Simulation summary

With r2SCAN, we obtain for Ba₂MgGa₄Al₃ (P4̄m2) an EFG tensor eigenvalue Vzz for Ba of 4.13 ×10²¹ V/m², an EFG asymmetry (Ba) of 0.72, a modulus of the barium nuclear quadrupole coupling e²Qq/h of 23.6 MHz, a highest zero-field quadrupole resonance frequency of the Ba nuclei of 12.7 MHz, an EFG tensor eigenvalue Vzz for Mg of -0.94 ×10²¹ V/m² and an EFG asymmetry (Mg) of 0.00. With r2SCAN, we obtain for Cu₅Au₄Zn (C2/m) an ε2^inter(0.5 eV) of 75, an ε2^inter(0.75 eV) of 23, an ε2^inter(1 eV) of 11, an ε2^inter(1.25 eV) of 6.4, an ε2^inter(1.5 eV) of 4.1 and an ε2^inter(2 eV) of 5.7. Calculations on Cs₃TlGa₂O₆ (C2/m) with evGW@r²SCAN yield a computed VBM–CBM gap of 3.40 eV. With r2SCAN, we obtain for ZnAl₂S₄ (zinc thioaluminate) (P4̄2m) a C11 of 89.0 GPa, a C12 of 54.4 GPa, a C13 of 41.2 GPa, a C33 of 83.7 GPa, a C44 of 44.3 GPa and a C66 of 58.4 GPa. With HSE06, we obtain for the (101) facet of Hf₅Fe₄Ga (P4/mmm) (9.2 Å thick layer) a computed VBM–CBM gap of 0.00 eV. Calculations on a N-on-O substitution (N_O) in Ge(SeO₃)₂ (P2₁/c) (crystallographic site 4e at (0.28, 0.16, 0.98), synthesis conditions most favoring the defect) with r²SCAN with HSE06 band edges yield an E_form at the VBM (q = 0) of 4.21 eV and an E_form at the VBM (q = -1) of 6.74 eV. Measurements on Fe7C3 (phase not stated) find a bulk modulus of 186 GPa (300 K, ferromagnetic, powder X-ray diffraction). Calculations on o-Fe₇C₃ (Pnma) with RPBE yield a bulk elastic modulus of 221 GPa. With r²SCAN with spin–orbit coupling, we obtain for Ca₂Bi (I4/mmm) (remark: The undoped crystal's own electrons and holes change the coefficient by 10 μV/K or more up to 10¹⁹ per cm³ at 300 K, up to 10²⁰ at 600 K and up to 10²¹ at 900 K, and the second set's often at heavier doping and lower temperature too. Those values, of which some even have their sign reversed, hang on the gap, and on giving electrons and holes the same relaxation time. r2SCAN usually makes a gap too narrow. HSE06 gives these bands a gap of 0.44 eV) a Seebeck coefficient along a at zero doping and T = 300 K of -124 μV/K, a Seebeck coefficient along a at zero doping and T = 600 K of -121 μV/K, a Seebeck coefficient along a at zero doping and T = 900 K of -117 μV/K, a Seebeck coefficient Sc of the undoped material at room temperature of 249 μV/K, a Seebeck coefficient Sc of the undoped material at 600 K of 204 μV/K and a Seebeck coefficient Sc of the undoped material at 900 K of 128 μV/K. Calculations on AgCu₂SnSe₄ (I4̄2m) with r2SCAN yield a C11 of 74.8 GPa, a C12 of 55.4 GPa, a C13 of 55.0 GPa, a C33 of 76.8 GPa, a C44 of 22.8 GPa and a C66 of 26.9 GPa. With r2SCAN, we obtain for the (101) facet of Zr₄CN (I4₁md) (terminated by half a layer of N, with Zr and Zr₂N beneath) a WF of 3.78 eV. With HSE06, we obtain for the Sc–Li complex (Sc_Ga–Liᵢ) in hexagonal gallium nitride a binding energy of the complex (positive means attraction) for Sc_Ga⁰ + Liᵢ⁺ -> (Sc_Ga–Liᵢ)⁺ of 0.10 eV. Experiment gives GdTaO4 (C2/c) a saturation moment per atom of 1.147 μB (powder, saturating magnetisation at 2 K and 9 T). Calculations on M'-type gadolinium tantalate with SCAN+rVV10 yield a net magnetization of 1.17 μ_B/atom.